Simulation summary

Compound & System & Theory & Paramagnet's gap by DMFT [eV] & Paramagnet's largest lasting local moment along one axis by DMFT [μB] & Largest instantaneous local moment along one axis by DMFT [μB] & observed \\
\hline
alpha-Sr$_{2}$CrO$_{4}$ & u: 8.0, double counting: following, kelvin: 600 & PBEsol+DMFT at 600 K with U = 8 eV, paramagnetic & 0.0 & 1.9 & 2.32 & Sr2CrO4 (I4/mmm): band gap 0.3 eV (film, in-plane optical conductivity) \\